Calculations on interstitial Fe in rhombohedral Sb2Te3 in R-3m with r2SCAN+rVV10 with HSE06 band edges (remark: further charges may be stable) yield a double donor level (+2/+1) above E_v of 0.10 eV, a double donor level (+2/+1) below E_c of 0.33 eV, a donor level (+1/0) above E_v of 0.38 eV and a donor level (+1/0) below E_c of 0.06 eV.
Calculations on the (211) surface of ScNi2 in Fd-3m (no spin) with r2SCAN yield a surface energy γ of 2.10 J/m2.
With r2SCAN shifted to the HSE06 gap, we obtain for GdDyZn₂As₂O₂ in P4mm, tetragonal (remark: 4f levels left out) a theoretical absorption onset relative to the band gap of 0.53 eV, a photon energy hν at the 10 per micron onset of direct absorption of 3.00 eV, an α at 589 nm (direct transitions only) of 0.28 per μm and a theoretical maximum power conversion efficiency of a 0.5 μm thick solar cell from direct absorption of 14.4 %.
With HSE06, we obtain for C₁₃H₁₉ClO₃ in P2₁, monoclinic a theoretical bandgap of 4.89 eV.
With r2SCAN+U+rVV10 shifted to the HSE06 gap, we obtain for Cu₃NiBr₈ in C2/m, monoclinic a theoretical absorption onset relative to the band gap of 0.04 eV, a photon energy hν at the 10 per micron onset of direct absorption of 2.21 eV, an α at 589 nm (direct transitions only) of 5.6 per μm and a theoretical maximum power conversion efficiency of a 0.5 μm thick solar cell from direct absorption of 25.6 %.
With r2SCAN, we obtain for Ca₂Ag₆P₅ in I4/mmm, tetragonal an ω_p of 3.07 eV, a √⟨v_F²⟩ of 6.27 ×10⁵ m/s, a ρ·λ of 34.0 ×10⁻¹⁶ Ω m², a smallest principal plasma frequency of 2.59 eV, a highest plasma frequency ω_p in any direction of 3.29 eV and a product of bulk resistivity and mean free path (ρ_0λ) along the optimal axis of 30.5 ×10⁻¹⁶ Ω m².
Calculations on the antiperovskite Sc₃SnC(100) surface with r2SCAN yield a surface energy γ of 1.37 J/m2.
Calculations on hole-type charge carriers in NbIrS₄ in Pmn2₁, orthorhombic with r2SCAN+SOC (remark: The undoped crystal's own electrons and holes change the coefficient by 10 μV/K or more up to 10¹⁸ per cm³ at 300 K, up to 10²⁰ at 600 K and up to 10²⁰ at 900 K, and the second set's often at heavier doping and lower temperature too. Those values, of which some even have their sign reversed, hang on the gap, and on giving electrons and holes the same relaxation time. r2SCAN usually makes a gap too narrow. HSE06 gives these bands a gap of 0.85 eV) yield an absolute Seebeck coefficient S(T = 900 K) at doping level N = 1e+18 cm⁻³ of -151 μV/K, an absolute Seebeck coefficient S(T = 900 K) at doping level N = 1e+19 cm⁻³ of -130 μV/K, an absolute Seebeck coefficient S(T = 900 K) at doping level N = 1e+20 cm⁻³ of 73 μV/K and an absolute Seebeck coefficient S(T = 900 K) at doping level N = 1e+21 cm⁻³ of 136 μV/K.
In experiments on Li2In2GeSe6 (Cc), the band gap is 2.3 eV (powder). Calculations on Li₂In₂GeSe₆ in Cc, monoclinic (on the r2SCAN+rVV10 structure) with HSE06 yield a theoretical minimum direct band gap of 2.16 eV.
Calculations on Ti₄Al₃ in P6/mmm, hexagonal with r2SCAN+SOC yield an E_f of -0.41 eV/atom.
With HSE06 with spin-orbit coupling where it matters, at 300 K, we obtain for LuHfNb3W3O20 in Cmm2 (carriers: holes) a m*_DOS,h (HSE06) of 6.55 m_e.
With PET-OMat-S (machine-learned potential), we obtain for YPd₂Ge₂ in I4/mmm, tetragonal (+0.5% uniaxial strain along [100]) a minimum optical phonon frequency ω_min at the Γ point (imaginary modes negative) of 78.72 cm-1.